Values from experiment

Tl2PdCl4 (P4/mmm, 7 atoms per cell, diffraction) | experimental | unit cell volume 219.7 Å³
Cs6Dy21S34Cl (C2/m, 124 atoms per cell, 293 K, diffraction) | experimental | unit cell volume 3404 Å³
KLaO2 (R-3m, hexagonal axes, Z = 3, diffraction) | experimental | unit cell volume 221.8 Å³
Ca2SiO4 (α, P63mc, 14 atoms per cell, single crystal, single-crystal diffraction) | experimental | unit cell volume 187.3 Å³
MnV6H20C4N4O18 (P-1, Z = 1, 293 K, diffraction) | experimental | unit cell volume 529 Å³
SnTa3 (A15, Pm-3n, Z = 2) | experimental | unit cell volume 146.9 Å³
CdI2 (P3m1, 30 atoms per cell, diffraction) | experimental | unit cell volume 1064 Å³
C7H16F3NO3S (P-1, Z = 2, 173 K, diffraction) | experimental | unit cell volume 620.7 Å³
ZnIn2Se4 (defect chalcopyrite, I-4, Z = 2, 298 K) | experimental | unit cell volume 369.1 Å³
SrCuSeF (P4/nmm, 8 atoms per cell, diffraction) | experimental | unit cell volume 146 Å³
Tm2Te4SO14 (P-1, 42 atoms per cell, 100 K, diffraction) | experimental | unit cell volume 588.5 Å³
Nb2PC (P63/mmc, 8 atoms per cell, 293 K, powder XRD) | experimental | unit cell volume 108.1 Å³
LaIr2Si2 (ThCr2Si2-type (low-temperature polymorph), I4/mmm, 10 atoms per cell, 300 K, powder XRD) | experimental | unit cell volume 174.1 Å³
MnCo2Al (Fm-3m, 16 atoms per cell, polycrystal, 295 K, X-ray diffraction) | experimental | unit cell volume 191.6 Å³
Pd3Ag2S (coldwellite, cubic, P4332, Z = 4) | experimental | unit cell volume 380.6 Å³
HfS2 (octahedral coordination, P-3m1, Z = 1) | experimental | unit cell volume 66.79 Å³
SrFe2As2 (I4/mmm, 10 atoms per cell, diffraction) | experimental | unit cell volume 190.4 Å³
GdBi2BrO4 (P4/mmm, 8 atoms per cell, diffraction) | experimental | unit cell volume 139.2 Å³
PuSi2 (I41/amd, Z = 4) | experimental | unit cell volume 215.9 Å³
HgSe (F-43m, 8 atoms per cell) | experimental | unit cell volume 224.8 Å³
Zr4Co4Ge7 (V-phase, I4/mmm, Z = 4) | experimental | unit cell volume 915 Å³
KNp3Cl4O7 (Pna21, 60 atoms per cell, 100 K, diffraction) | experimental | unit cell volume 1245 Å³
CsB3O5 (P212121, Z = 4, diffraction) | experimental | unit cell volume 480.6 Å³
LiNi6Ge6 (P6/mmm, Z = 3, diffraction) | experimental | unit cell volume 515.1 Å³
NiH14SO11 (P212121, Z = 4, diffraction) | experimental | unit cell volume 975.7 Å³
Mn2ZnO4 (I41/amd, Z = 4, diffraction) | experimental | unit cell volume 302.4 Å³
PbCl2 (Pnma, Z = 4) | experimental | unit cell volume 310.9 Å³
ZnPH6C6N2O4 (P21/c, 80 atoms per cell, 100 K, diffraction) | experimental | unit cell volume 800.3 Å³
H6C4SN2O4 (P-1, Z = 4, 100 K, diffraction) | experimental | unit cell volume 644.4 Å³
GdSn3 (Pm-3m, Z = 1, diffraction) | experimental | unit cell volume 101.8 Å³
UGa5Pt (HoGa5Co type, P4/mmm, Z = 1) | experimental | unit cell volume 128.4 Å³
Zr2Fe12P7 (P-6, Z = 1, diffraction) | experimental | unit cell volume 252 Å³